Computed values

Calculations on AuCu3-type YIn3 (space group Pm-3m) with r²SCAN yield a net spin moment of 0.0 Bohr magnetons per atom. Experiment gives ZrFe2 (Fd-3m) a saturation moment per atom of 1.047 μB (4.2 K, saturation magnetization). With GGA-PBE, we obtain for C15 ZrFe2 a net spin moment of 1.0 Bohr magnetons per atom. Calculations on CaMgBi2 (space group P4/nmm) with r²SCAN yield a net spin moment of 0.0 Bohr magnetons per atom. Calculations on tetragonal hafnium dioxide (space group P4/nbm) with HSE yield a net spin moment of 0.0 Bohr magnetons per atom. With r²SCAN+rVV10, we obtain for monoclinic Cs2SnP2 (space group C2/c) a net spin moment of 0.0 Bohr magnetons per atom. Calculations on La2SbO2 (space group I4/mmm) with GGA-PBE yield a net spin moment of 0.0 Bohr magnetons per atom. Calculations on tetragonal SrPt2Ge2 (space group I4/mmm) with r²SCAN yield a net spin moment of 0.0 Bohr magnetons per atom. With r²SCAN+rVV10, we obtain for monoclinic Li2Pb2S3 (space group C2/c) a net spin moment of 0.0 Bohr magnetons per atom. With GGA-PBE, we obtain for LiAlF4 (space group F-43m) a net spin moment of 0.0 Bohr magnetons per atom. Calculations on tetragonal SrGeN2 (space group I-42d) with GGA-PBE yield a net spin moment of 0.0 Bohr magnetons per atom. Calculations on rhombohedral Li2PtGa2 (space group R-3m) with r²SCAN yield a net spin moment of 0.0 Bohr magnetons per atom. With r²SCAN+rVV10, we obtain for monoclinic Y3Bi5Se12 (space group Pm) a net spin moment of 0.0 Bohr magnetons per atom.